According to r²SCAN, Ru$_{6}$Al$_{5}$P in #71 has an E$_{form}$ of -0.7 eV per atom.
At the HSE06 level, C15 TaCr$_{2}$ shows an E$_{form}$ of 0.6 eV per atom. In experiments on it, the formation enthalpy is -27 kJ/mol (at 298 K, from earlier thermochemical measurements).